Computed values

Mo3Zn3C (Fd-3m)
functional: DFT-r2SCAN
formation energy: -0.12 eV per atom

Sc2Pd8Si (Immm)
functional: DFT-r2SCAN
volume: 15.8 Å³ per atom

Pt3SnSr2 (R-3m), neutral native Pt interstitial, 24-atom host supercell, chemical potentials taken from the elemental phases
functional: MACE-MPA-0 (machine-learned potential)
formation energy: 2.67 eV

AlBaY (Cmcm)
functional: r2SCAN+rVV10
resistivity times mean free path along worst axis: 91.3 ×10⁻¹⁶ Ω m²

GaGe7Zr4 (C2), Ti atom occupying a Zr lattice site (next to 10 Ge), substitution level 1/16
functional: DFT-HSE06
density of states within about 0.4 eV of the Fermi level: 0.196 states/eV per atom

Na2O8PWY (Ibca)
functional: DFT-HSE06
theoretical band gap: 6.46 eV

LaMgZn (P-62m), (11-21) face, outermost layer 2 Zn, subsurface 2 La
functional: DFT-r2SCAN
work function: 3.11 eV

LiNaO (P4/nmm)
functional: DFT-r2SCAN
electron mass (in the ab plane): 0.57 m_e
electron mass (along c): 0.48 m_e

Cs2HgSe2 (Pbam), on the r2SCAN+rVV10 structure
functional: r2SCAN+rVV10 with independent particles and HSE06's gap, where absorption reaches 1 per μm
theoretical optical gap: 3.25 eV
measured: optical gap = 2.9 eV (powder, diffuse reflectance onset)

FePt5 (C2/m), +1% (100) biaxial strain
functional: MEAM (force field)
energy relative to the unstrained cell: 2.071 meV/atom
mean in-plane stress, positive in tension: 2.220 GPa

alpha-O5V2 (Pmmn)
functional: HSEsol
theoretical band gap: 3.59 eV
measured: band gap = 2.34 eV

PbS (Cmcm)
functional: optB86b-vdW
density: 7.67 g/cm³
energy above competing phases: 35 meV/atom
measured: PbS (cubic, Fm-3m): density = 7.5 g/cm³

C7H7LiO4 (P21/c)
functional: r2SCAN+rVV10
elastic constant (C44): 4.4 GPa
elastic constant (C55): 6.0 GPa
elastic constant (C66): 10.6 GPa
elastic constant (C15): -4.4 GPa
elastic constant (C25): 1.8 GPa
elastic constant (C35): -3.5 GPa

O2Si (P21/c), -2.25% (100) biaxial strain
functional: PET-OMAD-S (machine-learned potential)
remark: doubtful
volume: 15.8 Å³ per atom
measured: unstrained O2Si (P3221): volume = 12.58 Å³/atom (298 K, diffraction)

Hf6MoPt (I4/mmm)
functional: DFT-r2SCAN
states at the Fermi level per eV per atom of its element (Hf 5d): 0.96
states at the Fermi level per eV per atom of its element (Mo 4d): 0.89
states at the Fermi level per eV per atom of its element (Pt 5d): 0.35

BeGeSb2 (I-42d), n-type carriers
functional: r2SCAN with spin–orbit coupling
remark: The undoped crystal's own electrons and holes change the coefficient by 10 μV/K or more up to 10¹⁹ per cm³ at 300 K, up to 10¹⁹ at 600 K and up to 10²⁰ at 900 K, and the second set's often at heavier doping and lower temperature too. Those values, of which some even have their sign reversed, hang on the gap, and on giving electrons and holes the same relaxation time. r2SCAN usually makes a gap too narrow. HSE06 gives these bands a gap of 0.36 eV
highest power factor over relaxation time (with a coefficient of at least 100 microvolt per K, 300 K): 4.1 ×10¹⁰ W/(m K² s)
highest power factor over relaxation time (with a coefficient of at least 100 microvolt per K, 600 K): 15 ×10¹⁰ W/(m K² s)

AsLa4Se2Sn (P2/m)
functional: r2SCAN+rVV10
field gradient Vzz (Sn): -0.91 ×10²¹ V/m²
field gradient's asymmetry (Sn): 0.76
field gradient Vzz (As): 1.76 ×10²¹ V/m²
field gradient's asymmetry (As): 0.47
quadrupole coupling size (As): 13.2 MHz
highest NQR line (As): 6.85 MHz

AsCdP (I212121), Ge atom occupying a P lattice site
functional: r2SCAN with HSE06 band edges
zero phonon line (electron capture at charge 0): 0.99 eV
relaxation energy (electron capture at charge 0): 0.18 eV
mean phonon energy (electron capture at charge 0): 18 meV
emission peak if radiative (electron capture at charge 0): 0.81 eV

CaAg2Au (Cmcm)
functional: DFT-r2SCAN
plasma frequency: 4.81 eV
rms Fermi velocity: 7.90 ×10⁵ m/s
resistivity times mean free path: 17.8 ×10⁻¹⁶ Ω m²
lowest plasma frequency: 3.61 eV
highest plasma frequency: 5.97 eV
resistivity times mean free path along best axis: 12.6 ×10⁻¹⁶ Ω m²

CaPt2Sn2 (P4/nmm)
functional: DFT-r2SCAN
width of hyperbolic range: 0.00 eV
mean interband ε2 from 800 to 2500 nm: 38

FeHfNiV (P4mm)
functional: DFT-r2SCAN
density: 10.58 g/cm³
mean distance to the nearest neighbour: 2.516 Å
lattice constant a: 2.887 Å
lattice constant c: 6.480 Å
mean distance from Fe to its 13 nearest neighbours: 2.688 Å

Ir4Ni3Ru2 (C2/m)
functional: DFT-r2SCAN
absorption of a small sphere in water (400 to 700 nm): 6.7 μm²/μm³
absorption of a small sphere in water (700 to 1350 nm): 1.9 μm²/μm³

half-Heusler InLiSn (F-43m)
functional: DFT-r2SCAN
volume: 25.3 Å³ per atom
measured: volume = 24.80 Å³/atom (diffraction)

NiAs-type BaO
functional: DFT-r2SCAN
formation energy: -2.74 eV per atom
measured: BaO (cubic, Fm-3m): formation enthalpy = -548.1 kJ/mol (298 K)